Calculated properties

diamond-cubic germanium (Ge) in Fd-3m, cubic; DFT-r2SCAN; average linear thermal expansion coefficient at 300 K 6.269 ×10⁻⁶ K⁻¹; Grüneisen γ(300 K) 0.801; C_p at 300 K 23.13 J/(mol K); standard entropy at 298.15 K 31.20 J/(mol K); vs lab value: linear thermal expansion coefficient 6 10⁻⁶/K (diamond, 298 K), Grüneisen parameter 0.76 (high-temperature value, thermal expansion), heat capacity 23.2 J/(mol K) (diamond, 300 K), standard entropy 31.1 J/(mol K) (298.15 K, evaluated compilation)
HfZr3C4 in Pm-3m, cubic; PET-OMAD-S (machine-learned potential); average linear thermal expansion coefficient at 300 K 4.615 ×10⁻⁶ K⁻¹; Grüneisen γ(300 K) 1.246; C_p at 300 K 153.28 J/(mol K); standard entropy at 298.15 K 145.04 J/(mol K)